How well do first-principles methods describe Lu (P63/mmc)?

Entropy at 300 K: calculated: GGA-PBEsol 50.01 J/(K mol Lu); PET-OMAD-S (machine-learned potential) 49.26 J/(K mol Lu) | measured: 50.96 J/(mol K) (standard entropy, hcp, 298.15 K); 51 J/(mol K) (standard entropy, 298.15 K, evaluated compilation); 51.4 J/(mol K) (standard entropy, hcp (A3), 298 K); 50.95 J/(mol K) (standard entropy, 298 K)
Volume: calculated: GGA-PBEsol 27.52 Å³/atom; LDA 26.02 Å³/atom; PET-MAD-S 1.6 (machine-learned potential) 28.12 Å³/atom; LAK 30.56 Å³/atom; HSE12 30.92 Å³/atom; PET-OMat-S (machine-learned potential) 29.51 Å³/atom; r²SCAN 28.99 Å³/atom; PBEsol, at 300 K with vibrations, on the crystal relaxed again in that 27.7 Å³/atom; PBE0 30.45 Å³/atom; PBEsol+U 27.56 Å³/atom; HSE 30.55 Å³/atom; GGA-PBE 29.12 Å³/atom; optB88-vdW 27.98 Å³/atom; HSEsol 29.44 Å³/atom | measured: 29.69 Å³/atom (diffraction); 29.50 Å³/atom (diffraction)
Poisson's ratio: calculated: rVV10 0.23; revPBE+D3 0.204; PBE0 0.178; GGA-PBEsol 0.215; LDA 0.222; GGA-PBE 0.221; AM05 0.212; vdW-DF2 0.236; OFR2 0.215; HSE 0.188; r²SCAN 0.233; revPBE 0.223; vdW-DF3-opt2 0.221; r2SCAN0 0.168 | measured: 0.261 (polycrystal, 295 K); 0.265; 0.27; 0.26 (polycrystal, 298 K)
Resistivity at 300 K: calculated: r²SCAN 51.2 μΩ cm; GGA-PBEsol 38.3 μΩ cm | measured: 58.2 μΩ cm (hcp, 298 K); 60 μΩ cm (hcp, 298 K)
C11: calculated: PBE0 103 GPa; vdW-DF2 87.2 GPa; RPBE 84.6 GPa; r2SCANh 104 GPa; vdW-DF-cx 99 GPa; r²SCAN 92.81 GPa; HSE 98.1 GPa; BEEF-vdW 90.9 GPa; GGA-PBEsol 99.53 GPa; r2SCAN+D4 100 GPa; LDA 106 GPa; revPBE+D3 99 GPa; MS2 100 GPa; GGA-PBE 91.8 GPa | measured: 86.2 GPa (295 K, measured values compiled by Hearmon); 88.96 GPa (hcp, single crystal, 147.4 K)
Thermal expansion at 300 K: calculated: PET-OMAD-S (machine-learned potential) 9.968 10⁻⁶/K; GGA-PBEsol 8.667 10⁻⁶/K | measured: 9.9 10⁻⁶/K (polycrystal, 295 K, CRC Handbook value)